Simulation summary

lithium zinc nitride [F-43m] | r2SCAN+rVV10 | energy of formation: -0.42 eV per atom [experiment: formation enthalpy = -137 kJ/mol (powder, high-temperature oxide melt drop solution calorimetry)]
Ag2BiO3 [Pnn2] | r2SCAN meta-GGA | energy of formation: -0.64 eV per atom
TaV3Ga2C2 [P3m1] | r2SCAN meta-GGA | energy of formation: -0.57 eV per atom
BaSr3O4 [Pm-3m] | PBE0 | energy of formation: -2.70 eV per atom
ZnAlInO4 [Imma] | DFT (PBEsol) | energy of formation: -2.07 eV per atom
gadolinium dicarbide [I4/mmm] | PET-OMat (a learned potential that was trained on PBE), at its own relaxed structure and not DFT's | energy of formation: -0.21 eV per atom [experiment: formation enthalpy = -25 kcal/mol (298 K)]
TlAcBi2O6 [R3] | r2SCAN meta-GGA | energy of formation: -1.69 eV per atom
ScMgIrPt [F-43m] | r2SCAN meta-GGA | energy of formation: -0.96 eV per atom
Pt2AgGe4 [C2/m] | r2SCAN meta-GGA | energy of formation: -0.19 eV per atom
SrPb3V2O8 [Amm2] | DFT (PBEsol) | energy of formation: -2.00 eV per atom
Sr8NiAg2 [C2/m] | r2SCAN+rVV10 | energy of formation: -0.02 eV per atom
Ba2NiZnN [P4/mmm] | r2SCAN meta-GGA | energy of formation: -0.34 eV per atom
wolframite-type magnesium molybdate | MS1 (remark: doubtful: it includes the strain energy of another functional's geometry) | energy of formation: -2.36 eV per atom [experiment: MgMoO4 (C2/m): formation enthalpy = -1400.1 kJ/mol, or -2.4185 eV/atom (298 K)]
Cd2MgS2Te [Imm2] | DFT-LDA | energy of formation: -0.79 eV per atom
AgGa2Ge [P4/mmm] | PET-OMat-S (machine-learned potential) (remark: doubtful: it relaxed to a cell whose proportions differ from the given one's by over 8%) | energy of formation: 0.11 eV per atom
Y3CoAl3 [C2/m] | r2SCAN meta-GGA | energy of formation: -0.40 eV per atom